Calculated properties

PET-OMAD-S (machine-learned potential) gives AuCu3-type ScIn3 [Pm-3m] a lowest zone-center optical phonon frequency (negative if imaginary) of 89.80 cm^-1, a coefficient of linear expansion at 300 K averaged over the three principal axes of 14.65 10⁻⁶/K, a mean Gruneisen parameter ⟨γ⟩ (300 K) of 1.511, a C<sub>p</sub> at 300 K of 98.92 J/(mol K) and an entropy S at T = 298.15 K of 167.32 J/(mol K).
a learned potential, quasi-harmonic to first order, at constant pressure, on a structure that the potential relaxed and DFT didn't predicts that Hg<sub>3</sub>Tl<sub>4</sub> [I-43d, cubic] has a molar heat capacity C<sub>p</sub> at 300 K using a machine-learning force field of 189.7 J/(mol K).
PET-OMAD-S (machine-learned potential) gives nitratine (NaNO<sub>3</sub>) [R-3c, rhombohedral] a lowest zone-center optical phonon frequency (negative if imaginary) of 72.39 cm^-1, a coefficient of linear expansion at 300 K averaged over the three principal axes of 50.54 10⁻⁶/K, a mean Gruneisen parameter ⟨γ⟩ (300 K) of 1.851, a C<sub>p</sub> at 300 K of 89.90 J/(mol K) and an entropy S at T = 298.15 K of 110.20 J/(mol K). In experiments on it, the heat capacity is 92.15 J/(mol K) (293 K) and the standard entropy is 116 J/(mol K) (298.15 K, evaluated compilation).
r2SCAN, quasi-harmonic to first order, at constant pressure gives BeAl<sub>2</sub>S<sub>4</sub> [I-42m, tetragonal] a C<sub>P</sub> (r²SCAN, T = 300 K) of 141.4 J/(mol K).
r2SCAN, harmonic, at constant volume predicts that Na<sub>2</sub>Ti<sub>5</sub>O<sub>11</sub> [C2/m, monoclinic] (element: Na) has a C<sub>V</sub>(298 K) from r2SCAN harmonic phonons of 340 J/(mol K).
DFT-PBEsol gives B1 LiH (remark: doubtful) a coefficient of linear expansion at 300 K averaged over the three principal axes of 27.61 10⁻⁶/K, a mean Gruneisen parameter ⟨γ⟩ (300 K) of 1.086, a C<sub>p</sub> at 300 K of 27.58 J/(mol K) and an entropy S at T = 298.15 K of 18.260 J/(mol K). Measurements on it find a linear thermal expansion coefficient of 36.5 10⁻⁶/K (300 K, quoted in Table 2), a heat capacity of 6.68 cal/(mol K) (298 K) and a standard entropy of 20 J/(mol K) (cubic).
r2SCAN, harmonic gives rock-salt NbC (element: Nb) an upper-to-lower edge frequency ratio of the lowest phonon band gap (r2SCAN, 1 if no gap) of 2.17, a zero-point energy (ZPE) calculated with r2SCAN of 69.8 meV atom⁻¹, a phonon entropy at 298 K calculated with r2SCAN of 36.4 J/(mol K), a C<sub>V</sub>(298 K) from r2SCAN harmonic phonons of 37.0 J/(mol K), a niobium phonon band centre ω<sub>av</sub> (r2SCAN) of 184 cm^-1 and an RMS displacement of Nb along one axis at 298 K (r2SCAN) of 0.054 Å. Experiment gives it a standard entropy of 8.38 cal/(mol K) (NaCl type, 298 K) and a heat capacity of 36.8 J/(mol K) (298 K).
PBEsol, harmonic gives Tl2CdF4 [I4/mmm] an ω<sub>upper</sub>/ω<sub>lower</sub> for the first phonon band gap (PBEsol, 1 if none) of 1, a ZPE (PBEsol) of 30.6 meV atom⁻¹, a phonon entropy at 298 K calculated with the PBEsol functional of 263.9 J/(mol K) and a constant-volume heat capacity at 298 K (PBEsol, harmonic approximation) of 163.1 J/(mol K).
a learned potential, quasi-harmonic to first order, at constant pressure, on a structure that the potential relaxed and DFT didn't gives Ba<sub>2</sub>Au<sub>3</sub>Ge<sub>5</sub> [Ibam, orthorhombic] a molar heat capacity C<sub>p</sub> at 300 K using a machine-learning force field of 250 J/(mol K).
PBEsol, quasi-harmonic to first order, at constant pressure, with the electrons' part, if any predicts that K2NaInAs2 [Ibam] has a constant-pressure heat capacity at 300 K calculated with PBEsol of 150.0 J/(mol K).
DFT-PBEsol predicts that fcc Pt (external pressure of 10 GPa) has a coefficient of linear expansion at 300 K averaged over the three principal axes of 6.776 10⁻⁶/K, a mean Gruneisen parameter ⟨γ⟩ (300 K) of 2.432, a C<sub>p</sub> at 300 K of 25.49 J/(mol K) and an entropy S at T = 298.15 K of 38.88 J/(mol K). As measured, Pt (Fm-3m) at ambient pressure has a linear thermal expansion coefficient of 9.1 10⁻⁶/K (298 K, annealed) and a standard entropy of 41.6 J/(mol K) (298.15 K, evaluated compilation). As measured, Pt (fcc, Fm-3m) at ambient pressure has a Grüneisen parameter of 2.54 (298 K, from expansion, compressibility and heat capacity) and a heat capacity of 25.9 J/(mol K) (293 K).
DFT-PBEsol predicts that Be<sub>3</sub>ZnSe<sub>4</sub> [P-43m, cubic] has a coefficient of linear expansion at 300 K averaged over the three principal axes of 7.121 10⁻⁶/K, a mean Gruneisen parameter ⟨γ⟩ (300 K) of 0.854, a C<sub>p</sub> at 300 K of 168.00 J/(mol K) and an entropy S at T = 298.15 K of 201.84 J/(mol K).